r2SCAN+rVV10 shifted to the HSE06 gap gives BaIrCl6 (C2/c) a long-wavelength refractive index of 2.36, a high-frequency dielectric constant ε∞ of 5.59, an index of refraction at 589 nm of 1.41, a Δn(λ → ∞) of 0.591, a birefringence (λ = 589 nm) of 0.900 and a threshold energy for direct absorption of 1 per micrometer of 1.25 eV.
r2SCAN+rVV10 shifted to the HSE06 gap predicts that CdTc2O8 (cadmium pertechnetate) (P-3m1) has a long-wavelength refractive index of 2.10, a high-frequency dielectric constant ε∞ of 4.42, an index of refraction at 589 nm of 2.18, a Δn(λ → ∞) of 0.014, a birefringence (λ = 589 nm) of 0.014 and an Abbe coefficient of 21.
r2SCAN+U shifted to the HSE06 gap predicts that Fe6O7F5 (P1) has a long-wavelength refractive index of 2.25, a high-frequency dielectric constant ε∞ of 5.08, an index of refraction at 589 nm of 2.73, a Δn(λ → ∞) of 0.335, a birefringence (λ = 589 nm) of 0.908 and a threshold energy for direct absorption of 1 per micrometer of 1.91 eV.
r2SCAN+U shifted to the HSE06 gap predicts that Tl2UI2Br4 (C2/m) has a long-wavelength refractive index of 2.00, a high-frequency dielectric constant ε∞ of 4.00, an index of refraction at 589 nm of 2.07, a Δn(λ → ∞) of 0.030, a birefringence (λ = 589 nm) of 0.034 and an Abbe coefficient of 18.
r2SCAN shifted to the HSE06 gap predicts that LaSbO4 (lanthanum orthoantimonate) (P2_1/c) has a long-wavelength refractive index of 1.89, a high-frequency dielectric constant ε∞ of 3.55, an index of refraction at 589 nm of 1.91, a Δn(λ → ∞) of 0.035, a birefringence (λ = 589 nm) of 0.036 and an Abbe coefficient of 44.
r2SCAN+rVV10 shifted to the HSE06 gap gives CsCuMgS2 (Cmme) a long-wavelength refractive index of 2.05, a high-frequency dielectric constant ε∞ of 4.19, an index of refraction at 589 nm of 2.12, a Δn(λ → ∞) of 0.047, a birefringence (λ = 589 nm) of 0.056 and an Abbe coefficient of 19.
r2SCAN+U shifted to the HSE06 gap predicts that GaCoO3 (R-3) has a long-wavelength refractive index of 2.24, a high-frequency dielectric constant ε∞ of 5.03, an index of refraction at 589 nm of 2.32, a Δn(λ → ∞) of 0.014, a birefringence (λ = 589 nm) of 0.011 and an Abbe coefficient of 20.
r2SCAN+rVV10 shifted to the HSE06 gap gives CsAs (P-62m) a long-wavelength refractive index of 2.43, a high-frequency dielectric constant ε∞ of 5.90, an index of refraction at 589 nm of 2.64, a Δn(λ → ∞) of 0.048, a birefringence (λ = 589 nm) of 0.166 and a threshold energy for direct absorption of 1 per micrometer of 1.32 eV.
r2SCAN+rVV10 shifted to the HSE06 gap predicts that CdAgRbS2 (Cmme) has a long-wavelength refractive index of 2.21, a high-frequency dielectric constant ε∞ of 4.89, an index of refraction at 589 nm of 2.32, a Δn(λ → ∞) of 0.018, a birefringence (λ = 589 nm) of 0.036 and an Abbe coefficient of 14.
r2SCAN shifted to the HSE06 gap predicts that VNpLiO6 (P-1) has a long-wavelength refractive index of 1.92, a high-frequency dielectric constant ε∞ of 3.67, an index of refraction at 589 nm of 1.96, a Δn(λ → ∞) of 0.056, a birefringence (λ = 589 nm) of 0.059 and an Abbe coefficient of 31.
r2SCAN+rVV10 shifted to the HSE06 gap gives C19H16N2 (P-1) a long-wavelength refractive index of 1.88, a high-frequency dielectric constant ε∞ of 3.54, an index of refraction at 589 nm of 1.97, a Δn(λ → ∞) of 0.435, a birefringence (λ = 589 nm) of 0.530 and an Abbe coefficient of 13.
r2SCAN+rVV10 shifted to the HSE06 gap predicts that SmCsSiS4 (P2_12_12_1) has a long-wavelength refractive index of 2.14, a high-frequency dielectric constant ε∞ of 4.60, an index of refraction at 589 nm of 2.22, a Δn(λ → ∞) of 0.057, a birefringence (λ = 589 nm) of 0.070 and an Abbe coefficient of 21.
r2SCAN shifted to the HSE06 gap gives TaFeAs (F-43m) a long-wavelength refractive index of 4.05, a high-frequency dielectric constant ε∞ of 16.4, an index of refraction at 589 nm of 4.64, a threshold energy for direct absorption of 1 per micrometer of 2.59 eV, a calculated absorption onset energy minus bandgap of 0.91 eV and a threshold energy for direct absorption of 10 per micrometer of 3.02 eV.
r2SCAN shifted to the HSE06 gap predicts that ScZnF5 (C2/c) has a long-wavelength refractive index of 1.48, a high-frequency dielectric constant ε∞ of 2.18, an index of refraction at 589 nm of 1.49, a Δn(λ → ∞) of 0.038, a birefringence (λ = 589 nm) of 0.040 and an Abbe coefficient of 79.
r2SCAN shifted to the HSE06 gap predicts that Cu2BaS2 (Fddd) has a long-wavelength refractive index of 2.71, a high-frequency dielectric constant ε∞ of 7.36, an index of refraction at 589 nm of 3.13, a Δn(λ → ∞) of 0.186, a birefringence (λ = 589 nm) of 0.356 and a threshold energy for direct absorption of 1 per micrometer of 2.17 eV.
r2SCAN shifted to the HSE06 gap gives Ca6N3H2Br (P-3m1) a long-wavelength refractive index of 2.14, a high-frequency dielectric constant ε∞ of 4.58, an index of refraction at 589 nm of 2.26, a Δn(λ → ∞) of 0.058, a birefringence (λ = 589 nm) of 0.085 and an Abbe coefficient of 12.
r2SCAN+rVV10 shifted to the HSE06 gap gives Sr5GeSb2 (Pnma) a long-wavelength refractive index of 3.24, a high-frequency dielectric constant ε∞ of 10.5, an index of refraction at 589 nm of 3.89, a Δn(λ → ∞) of 0.149, a birefringence (λ = 589 nm) of 0.540 and a threshold energy for direct absorption of 1 per micrometer of 1.06 eV.
r2SCAN+rVV10 shifted to the HSE06 gap predicts that C16H12Cl4N2 (P2_1/c) has a long-wavelength refractive index of 1.93, a high-frequency dielectric constant ε∞ of 3.71, an index of refraction at 589 nm of 2.07, a Δn(λ → ∞) of 0.417, a birefringence (λ = 589 nm) of 0.575 and an Abbe coefficient of 6.3.
r2SCAN shifted to the HSE06 gap predicts that rhombohedral lanthanum aluminum oxide (R-3c) has a long-wavelength refractive index of 2.02, a high-frequency dielectric constant ε∞ of 4.09, an index of refraction at 589 nm of 2.05, a Δn(λ → ∞) of 0.012, a birefringence (λ = 589 nm) of 0.012 and an Abbe coefficient of 46. Experiment gives it a refractive index of 2 (single crystal, at 611 nm) and an electronic permittivity of 4.51 (perovskite, single crystal, FTIR reflectivity with factorized TO-LO fit).
r2SCAN+rVV10 shifted to the HSE06 gap predicts that ordered MgTe0.5Se0.5 (Cm) has a long-wavelength refractive index of 2.20, a high-frequency dielectric constant ε∞ of 4.84, an index of refraction at 589 nm of 2.31, a Δn(λ → ∞) of 0.009, a birefringence (λ = 589 nm) of 0.012 and an Abbe coefficient of 14.
r2SCAN shifted to the HSE06 gap gives RbY(SeO4)2 (P-3) a long-wavelength refractive index of 1.62, a high-frequency dielectric constant ε∞ of 2.62, an index of refraction at 589 nm of 1.63, a Δn(λ → ∞) of 0.025, a birefringence (λ = 589 nm) of 0.026 and an Abbe coefficient of 55.
r2SCAN shifted to the HSE06 gap gives InFeCu2S4 (I-42m) a long-wavelength refractive index of 3.10, a high-frequency dielectric constant ε∞ of 9.59, an index of refraction at 589 nm of 4.30, a Δn(λ → ∞) of 0.210, a birefringence (λ = 589 nm) of 0.739 and a threshold energy for direct absorption of 1 per micrometer of 1.45 eV.
r2SCAN shifted to the HSE06 gap predicts that TiCeBa2O6 (C2/m) has a long-wavelength refractive index of 2.13, a high-frequency dielectric constant ε∞ of 4.56, an index of refraction at 589 nm of 2.20, a Δn(λ → ∞) of 0.003, a birefringence (λ = 589 nm) of 0.004 and an Abbe coefficient of 24.
r2SCAN shifted to the HSE06 gap + SOC gives PbZrCl6 (C2/m) a long-wavelength refractive index of 2.00, a high-frequency dielectric constant ε∞ of 4.02, an index of refraction at 589 nm of 2.08, a Δn(λ → ∞) of 0.162, a birefringence (λ = 589 nm) of 0.204 and an Abbe coefficient of 16.